ScYTe6 (Amm2, #38)
functional: PBEsol
incompressibility: 41 GPa

AlAgGeO4 (I-4, #82)
functional: r2SCAN+rVV10
incompressibility: 76 GPa

Ga11CuCo4 (P2/m, #10)
functional: r²SCAN
incompressibility: 113 GPa

Cs2Ca2PSb (P4mm)
functional: PET-OMat-S (machine-learned potential)
incompressibility: 17 GPa

MnLa2CdO6 (R3, #146), R3 configuration, 57% heteroatomic pairs
functional: MACE-MPA-0 (machine-learned potential)
incompressibility: 129 GPa

GeSe2F5 (C2/m, #12)
functional: r2SCAN+rVV10
incompressibility: 33 GPa

Ba2Pd5P (I4mm)
functional: r²SCAN
incompressibility: 84 GPa

GaMg4AgY3K3Se3S9 (P3, #143)
functional: r²SCAN
incompressibility: 50 GPa

Y(SeO3)F (P-1)
functional: r²SCAN
incompressibility: 37 GPa

MnRhPt6 (P4/mmm)
functional: r²SCAN
incompressibility: 244 GPa

FePd4 (I4/m)
functional: r²SCAN
incompressibility: 184 GPa

AlW2V5 (I4/mmm, #139)
functional: r²SCAN
incompressibility: 218 GPa

AlGaS2Se (Cm)
functional: PBEsol
incompressibility: 34 GPa

TlNa3Cs2O4 (P21/c, #14)
functional: r²SCAN
incompressibility: 40 GPa

Ru2CaSrO6 (Pmc21, #26)
functional: r²SCAN
incompressibility: 191 GPa

PdLaGeP (P4/nmm, #129)
functional: r²SCAN
incompressibility: 86 GPa

NbMnSr2O6 (I4/m, #87)
functional: r2SCAN+U
incompressibility: 157 GPa

C11b Al2Fe, non-spin-polarized
functional: r²SCAN
incompressibility: 164 GPa

Cd2BaP2 (P-3m1, #164)
functional: r2SCAN+rVV10
incompressibility: 59 GPa

PbFeO(BO3) (Pnma)
functional: r2SCAN+U
incompressibility: 72 GPa

kappa-phase Mo4Hf9As
functional: r²SCAN
incompressibility: 145 GPa

MnP-type nickel monosilicide (Pnma, #62)
functional: r2SCAN+rVV10
incompressibility: 185 GPa
experiment: bulk modulus 165 GPa (powder, 300 K, synchrotron X-ray diffraction in a diamond anvil cell)

BiSb3Se6 (P21/m)
functional: r2SCAN+rVV10
incompressibility: 30 GPa

ordered Ta0.8Nb0.2Mn (P4/mmm, #123)
functional: r²SCAN
incompressibility: 250 GPa